Formula & Space group & Case & Method & Remark & Result & experiment \\
\hline
tetragonal NdMnSbO & P4/nmm, no. 129 & - & r²SCAN & 4f levels left out & energy above the ground-state hull 0.0 meV per atom; ρ$_{calc}$ 6.68 g/cm^3; total magnetic moment without the 4f contribution 0.00 μB per formula unit; heat of formation with spin-orbit effects included -1.923 eV atom⁻¹ & - \\
rhombohedral MnRu$_3$Si$_4$ & R3, no. 146 & double counting: fixed, bands: pbesol, kelvin: 600 & PBEsol+DMFT at 600 K with a fixed double counting, paramagnetic & - & charge gap of the paramagnetic DMFT solution 0.0 eV; mass renormalisation factor within DMFT 1.53; Sommerfeld parameter γ per f.u. in dynamical mean-field theory (DMFT) 18.3 mJ/(mol K²); largest long-lived local moment along one axis in paramagnetic DMFT 0.79 μ_B; largest single-axis instantaneous local moment from dynamical mean-field theory 1.99 μ_B & - \\
Pt2O2(SeO3) & P21/m & - & r2SCAN+rVV10 & - & ρ$_{calc}$ 9.00 g/cm^3; energy above the convex hull of competing phases 105 meV per atom; cohesive energy per atom 4.23 eV atom⁻¹ & - \\
monoclinic Zn$_3$InGaO$_6$ & Cm, no. 8 & - & r²SCAN & - & average electron effective mass 0.23 m0 & Zn3InGaO6 (R-3m): electron mass 0.2 m_e (Seebeck coefficient against carrier density) \\
Zr$_2$Co in contact with α-Ga$_2$O$_3$(0001) & - & - & r2SCAN with HSE06 band edges & this method failed its lab check & p-type Schottky barrier height 4.39 eV & - \\
MgHg2Be2Te5 & R3m & at 1 GPa & PBEsol & - & directionally averaged hole effective mass (harmonic mean) 0.226 m0 & - \\
Hg5Se3Te2 & R3m & - & Stillinger-Weber (force field) & - & mean atomic volume 30.3 A^3/atom & - \\
tetragonal PbLa$_4$Te$_3$ & I4/mmm, no. 139 & - & r²SCAN & - & net magnetization 0.00 μ_B/atom & - \\
hexagonal Hf$_3$N (11$\bar{2}$0) & P6$_3$22, no. 182 & 11.0 Å film & PET-MAD-S 1.6 (machine-learned potential) & - & surface energy per unit area 2.82 J m-2 & - \\
cubic sodium hexafluorophosphate & Fm$\bar{3}$m, no. 225 & - & r²SCAN & - & electron DOS effective mass 0.65 m0; effective DOS N$_c$ (T = 300 K) 1.3e+19 cm⁻³; energy difference between the first and second conduction bands 3.25 eV; hole eff. mass 9.3 m0; hole DOS effective mass 28 m0; valence-band effective DOS at 300 K 3.8e+21 cm⁻³ & - \\
triclinic Ta$_2$NbMo$_3$Co$_{15}$Pt$_3$ & P1, no. 1 & - & PBEsol & - & ρ$_{calc}$ 12.71 g/cm^3; average nearest-neighbor distance 2.484 angstrom; unit-cell edge length a 6.608 angstrom; unit-cell edge length b 6.611 angstrom; c 6.683 angstrom; average distance from Ta to its 12 nearest neighbors 2.601 angstrom & - \\
triclinic HgGa$_2$Se$_3$S & P1, no. 1 & - & r2SCAN with spin–orbit coupling & - & valence-band Δ$_{SO}$ 0.31 eV; SOC-induced valence-band spin splitting 0.00 meV; linear-in-k valence-band spin-splitting parameter 0.15 eV Å; CB spin splitting 0.00 meV; conduction-band spin-splitting coefficient α 0.15 eV Å & - \\
W(110) bonded to MoC(10$\bar{1}$0) & - & - & r2SCAN+rVV10 & - & ideal work of separation 6.13 J m-2; work of adhesion (limited to the metal's work of cohesion) 6.13 J m-2; contact angle (CA) 55.5 deg; equilibrium interface separation d$_{eq}$ 1.56 angstrom & - \\
orthorhombic Fe$_3$Ni & Immm, no. 71 & - & r²SCAN & - & spectral width of the hyperbolic regime 0.00 eV; absorptive part ε$_2$ of the interband dielectric function averaged from 800 to 2500 nm 24 & - \\
cubic RhSbS & P2$_1$3, no. 198 & - & r²SCAN & signs depend on the cell's orientation & r41 (ionic) 0.23 pm/V & - \\
cubic PbS(100)/cubic Si(100) interface & - & - & r2SCAN+rVV10 & - & shortest interatomic distance across the interface 2.12 angstrom & - \\